Simulation summary

Task: estimate the PET-OMat-S (machine-learned potential) result for AgCrS₂ [R3m, rhombohedral].
Answer: lowest optical phonon frequency at Γ (imaginary shown as negative) 28.40 1/cm

Task: estimate the SevenNet-0 (machine-learned potential) result for Ge₃Si₇ [Cm, monoclinic].
Answer: lowest optical phonon frequency at Γ (imaginary shown as negative) 95.52 1/cm

Q: What does PET-OMAD-S (machine-learned potential) give for NaHF2 [I4/mcm]?
A: The lowest optical phonon frequency at Γ (imaginary shown as negative) is 87.55 1/cm.

Q: What does DFT (PBEsol) give for Hf₃N₄Si [Pm-3m, cubic]?
A: The lowest optical phonon frequency at Γ (imaginary shown as negative) is -393.0 1/cm.

Task: estimate the DFT (PBEsol) result for F₃LiPb [Pm-3m, cubic] (on the lattice of LiBaF3).
Answer: lowest optical phonon frequency at Γ (imaginary shown as negative) -117.0 1/cm

Task: estimate the DFT (PBEsol) result for NbTaC2 [P4/nmm].
Answer: lowest optical phonon frequency at Γ (imaginary shown as negative) 125.7 1/cm, phonon-induced electrical resistivity parallel to the basal plane at 300 K 16.95 uOhm cm, phonon-induced electrical resistivity in the c direction at 300 K 19.64 uOhm cm, electron-phonon coupling constant λ 0.814 and conduction-electron mean free path at 300 K 4.234 nm

Task: estimate the GFN1-xTB (tight binding) result for CaF2-type CoSi₂ (+1% uniaxial strain along [110]).
Answer: lowest optical phonon frequency at Γ (imaginary shown as negative) 297.9 1/cm

Q: What does MACE-MPA-0 (machine-learned potential) give for Ag₄CuNiSb₂ [Pmm2, orthorhombic]?
A: The lowest optical phonon frequency at Γ (imaginary shown as negative) is 17.50 1/cm.

Task: estimate the DFT (PBEsol) result for Al₂BN₃ [I-4m2, tetragonal].
Answer: lowest optical phonon frequency at Γ (imaginary shown as negative) 260.2 1/cm, κ_l,avg (300 K) 56.40 W/(m K), lattice thermal conductivity perpendicular to the c axis at 300 K 63.59 W/(m K) and isotopically pure lattice thermal conductivity κ_pure at 300 K, averaged over x, y and z 56.93 W/(m K)

In experiments on B2Mg (P6/mmm), the resistivity is 10 μΩ cm (AlB2 type, 300 K, clean sample) and the electron–phonon coupling constant is 0.89 (polycrystal, 87.7% dense, by McMillan's formula, McMillan formula with Tc = 39 K).
Q: What does r2SCAN meta-GGA give for hexagonal B₂Mg?
A: The lowest optical phonon frequency at Γ (imaginary shown as negative) is 343.6 1/cm, the phonon-induced electrical resistivity parallel to the basal plane at 300 K is 6.636 uOhm cm, the phonon-induced electrical resistivity in the c direction at 300 K is 6.190 uOhm cm, the electron-phonon coupling constant λ is 0.683 and the conduction-electron mean free path at 300 K is 18.51 nm.

Task: estimate the DFT-LDA result for fluorite-type PtAl2 [Fm-3m] (at 1.5 GPa).
Answer: lowest optical phonon frequency at Γ (imaginary shown as negative) 247.4 1/cm

Q: What does DFT (PBE) give for O₃PbSn [P4mm, tetragonal] (on the lattice of PbTiO3) (remark: doubtful: it relaxed to a cell whose proportions differ from the given one's by over 8%)?
A: The lowest optical phonon frequency at Γ (imaginary shown as negative) is 65.89 1/cm.

Task: estimate the PET-MAD-S 1.6 (machine-learned potential) result for Hf2TiNbN4 [I-4m2].
Answer: lowest optical phonon frequency at Γ (imaginary shown as negative) -38.50 1/cm

Q: What does DFT (PBEsol) give for wurtzite MgS [P63mc]?
A: The lowest optical phonon frequency at Γ (imaginary shown as negative) is 84.62 1/cm, the κ_l,avg (300 K) is 29.75 W/(m K), the lattice thermal conductivity perpendicular to the c axis at 300 K is 29.50 W/(m K), the κ_ph ∥ c at 300 K is 30.26 W/(m K) and the isotopically pure lattice thermal conductivity κ_pure at 300 K, averaged over x, y and z is 31.08 W/(m K).

Q: What does PET-OMAD-S (machine-learned potential) give for AlCTa₃ [Pm-3m, cubic]?
A: The lowest optical phonon frequency at Γ (imaginary shown as negative) is 151.5 1/cm.

Q: What does DFT-LDA give for zinc-blende CdTe (+3% biaxial strain in the (001) plane)?
A: The lowest optical phonon frequency at Γ (imaginary shown as negative) is 140.2 1/cm.

Task: estimate the MACE-MPA-0 (machine-learned potential) result for NbMo [Cmme].
Answer: lowest optical phonon frequency at Γ (imaginary shown as negative) 96.54 1/cm

Q: What does DFT (PBEsol) give for α-B₆O (-2% biaxial strain in the (0001) plane)?
A: The lowest optical phonon frequency at Γ (imaginary shown as negative) is 372.1 1/cm, the κ_l,avg (300 K) is 274.1 W/(m K), the lattice thermal conductivity perpendicular to the c axis at 300 K is 305.6 W/(m K), the κ_ph ∥ c at 300 K is 211.2 W/(m K) and the isotopically pure lattice thermal conductivity κ_pure at 300 K, averaged over x, y and z is 315.2 W/(m K).

Q: What does DFT (PBEsol) give for cubic Li₂S (at 6 GPa)?
A: The lowest optical phonon frequency at Γ (imaginary shown as negative) is 406.4 1/cm, the κ_l,avg (300 K) is 27.20 W/(m K) and the isotopically pure lattice thermal conductivity κ_pure at 300 K, averaged over x, y and z is 28.67 W/(m K).

Q: What does r2SCAN meta-GGA give for tetragonal LaC2 [I4/mmm]?
A: The lowest optical phonon frequency at Γ (imaginary shown as negative) is 281.8 1/cm.

Q: What does MEAM (force field) give for Al₂Ni [P-3m1, trigonal]?
A: The lowest optical phonon frequency at Γ (imaginary shown as negative) is 205.2 1/cm.

Task: estimate the DFT (PBEsol) result for B₃InN₄ [P-43m, cubic].
Answer: lowest optical phonon frequency at Γ (imaginary shown as negative) 271.3 1/cm, ε_∞ (isotropic average) 5.660, polarization-averaged long-wavelength refractive index 2.379 and refractive index difference n_e − n_o 0.000

Q: What does PET-OMat-S (machine-learned potential) give for AlB2-type B₂V?
A: The lowest optical phonon frequency at Γ (imaginary shown as negative) is 457.9 1/cm.

Task: estimate the DFT-LDA result for LiSbTe₂ [R-3m, rhombohedral].
Answer: lowest optical phonon frequency at Γ (imaginary shown as negative) 67.91 1/cm

Q: What does PET-OMat-S (machine-learned potential) give for PtSiW [F-43m, cubic]?
A: The lowest optical phonon frequency at Γ (imaginary shown as negative) is 160.3 1/cm.

Q: What does MACE-MPA-0 (machine-learned potential) give for CaGaHSi [P3m1, trigonal]?
A: The lowest optical phonon frequency at Γ (imaginary shown as negative) is 144.9 1/cm.

Task: estimate the SevenNet-0 (machine-learned potential) result for cassiterite (O₂Sn) (+2% biaxial strain in the (110) plane).
Answer: lowest optical phonon frequency at Γ (imaginary shown as negative) 123.9 1/cm

Task: estimate the r2SCAN meta-GGA result for HfIr₃ [Pm-3m, cubic].
Answer: lowest optical phonon frequency at Γ (imaginary shown as negative) 132.0 1/cm

Task: estimate the MACE-MPA-0 (machine-learned potential) result for TiSbSe2Te2 [Pm].
Answer: lowest optical phonon frequency at Γ (imaginary shown as negative) 45.75 1/cm

Experimentally, unstrained Sn (I41/amd) has a resistivity of 13.1 μΩ cm (single crystal, along c, at normal temperature) and an electron–phonon coupling constant of 0.71 (point-contact (transport-like) lambda, free-electron model, point-contact spectroscopy). Experimentally, unstrained Sn (β, I41/amd) has a resistivity of 9.9 μΩ cm (single crystal, in the basal plane, 298 K).
Task: estimate the DFT (PBEsol) result for white tin (Sn) (+4.5% biaxial strain in the (001) plane, other dimensions held).
Answer: lowest optical phonon frequency at Γ (imaginary shown as negative) 33.63 1/cm, phonon-induced electrical resistivity parallel to the basal plane at 300 K 13.83 uOhm cm, phonon-induced electrical resistivity in the c direction at 300 K 18.82 uOhm cm, electron-phonon coupling constant λ 1.084 and conduction-electron mean free path at 300 K 5.864 nm

Measurements on unstrained AlN (P63mc) find a thermal conductivity of 260 W/(m K) (substrate ceramic) and a thermal conductivity of 260 W/(m K) (ceramic, >99.8% purity). Measurements on unstrained AlN (hexagonal, P63mc) find a thermal conductivity of 285 W/(m K).
Task: estimate the DFT (PBEsol) result for wurtzite AlN [P6₃mc, hexagonal] (+2% biaxial strain in the (0001) plane).
Answer: lowest optical phonon frequency at Γ (imaginary shown as negative) 241.1 1/cm, κ_l,avg (300 K) 253.0 W/(m K), lattice thermal conductivity perpendicular to the c axis at 300 K 257.7 W/(m K), κ_ph ∥ c at 300 K 243.7 W/(m K) and isotopically pure lattice thermal conductivity κ_pure at 300 K, averaged over x, y and z 253.2 W/(m K)

When unstrained Al2MgO4 (spinel, Fd-3m) is measured, the thermal conductivity is 0.15 W/(cm K) (single crystal, 298 K) and the thermal conductivity is 14.6 W/(m K) (298 K).
Task: estimate the DFT (PBEsol) result for Al₂MgO₄ spinel (-2% uniaxial strain along [001]).
Answer: lowest optical phonon frequency at Γ (imaginary shown as negative) 248.0 1/cm, κ_l,avg (300 K) 34.75 W/(m K), lattice thermal conductivity perpendicular to the c axis at 300 K 34.13 W/(m K), κ_ph ∥ c at 300 K 36.00 W/(m K) and isotopically pure lattice thermal conductivity κ_pure at 300 K, averaged over x, y and z 35.15 W/(m K)